- AuAs (space group Imma, no. 74), on the lattice of AuP: hybrid DFT (HSE06) (remark: doubtful) calculated minimum direct energy gap 0.573 eV
- MgCd₂Zn₃S₆ (space group P3m1, no. 156), +2% biaxial strain in the (11-20) plane, other dimensions held: hybrid DFT (HSE06) calculated minimum direct energy gap 2.409 eV, hole effective mass mh* harmonically averaged over directions 0.633 mₑ, strain energy per atom 7.577 meV atom⁻¹, average in-plane normal stress (+ tensile, − compressive) 3.073 GPa
- Ba₄Ta₂O₉ (space group P6₃/m, no. 176), +1.2% uniaxial strain along [1-100]: hybrid DFT (HSE06) calculated minimum direct energy gap 5.639 eV, strain energy per atom 0.344 meV atom⁻¹, longitudinal stress in uniaxial tension (+) or compression (−) 1.185 GPa
- Na₃TeF (space group Pm-3m, no. 221), at 4 GPa: GW (G0W0 from LDA) calculated minimum direct energy gap 4.670 eV
- C4H3OsO4P (space group Cc), on the lattice of C4H3FeO4P: M06-2X calculated minimum direct energy gap 6.918 eV
- Hg₂Zn₃SeTe₄ (space group R3m, no. 160), (11-20) surface, 8.7 Å film: DFT (r2SCAN) calculated minimum direct energy gap 1.430 eV
- 4H-gallium selenide, +2% uniaxial strain along [11-20]: RS-DDH calculated minimum direct energy gap 1.687 eV [experiment: GaSe (P63mc): band gap 3.0 eV (film, 2 layers, 77 K, scanning tunnelling spectroscopy)]
- Mg2CdZnO4 (space group P3m1), +2.4% biaxial strain in the (0001) plane, other dimensions held: optPBE-vdW calculated minimum direct energy gap 0.871 eV